We ran PBE0 on AgNbMoO6 [P1] and found that its magnetization M is 0.00 μB/atom.

When cadmium germanium phosphide chalcopyrite is calculated with PET-OMAD-S (machine-learned potential), the mean atomic volume is 22.1 Å^3/atom. In the lab, it shows a volume of 22.15 Å³/atom (diffraction).

We ran rSCAN on LaPb3 [Pm-3m] (remark: doubtful: it includes the strain energy of another functional's geometry) and found that its ΔH_f is -0.54 eV atom⁻¹. Experimentally, LaPb3 (Pm-3m) has a formation enthalpy of -49.18 kcal/mol (AuCu3 type, 298 K, DTA).

When NiWMoAl [F-43m] (lattice parameters set to TiWMoAl values) is calculated with DFT-PBEsol, the average nearest-neighbor distance ⟨d_NN⟩ is 2.708 Å and the average distance from the Ni site to its 8 nearest neighbors is 2.708 Å.

We ran DFT-PBE on a neutral O interstitial in TiB [Pnma] (32-atom cell, Ti-rich) and found that its E_form is -2.29 eV.

We ran DFT-r2SCAN on ZrCuSiAs-type LaZnAsO and found that its shear modulus is 42 GPa and its elastic modulus is 106 GPa.

When CoGaAl2O6 [R3] (spin polarization neglected) is calculated with r2SCAN+U, the volumetric mass density is 5.27 g/cm3.

We ran G0W0@HSE06 on FeVO3 [R-3] (start: HSE06) and found that its E_g (G0W0/HSE06) is 1.67 eV, its smallest direct QP gap between same-spin bands from one-shot GW on HSE06 is 1.85 eV, its splitting between majority- and minority-spin conduction band edges in HSE06-based G0W0 is 1.80 eV and its valence band edge spin splitting (HSE06+G0W0) is 2.05 eV.

When CsZn4As3 [P4/mmm] is calculated with DFT-HSE06, the calculated direct band gap is 0.59 eV.

We ran DFT-PBEsol on lanthanum aluminum germanide [I41md] (pressurized to 1 GPa) and found that its ΔV/V_0 is -1.239 %.

We ran PBE+D3(BJ) on an isolated sheet of Sn2PtS2Se4 [Cm] (thickness of 2 layers) and found that its cleavage energy is 0.41 J/m².

When TiNiSi [F-43m] is calculated with DFT-PBEsol, the bulk modulus is 171 GPa.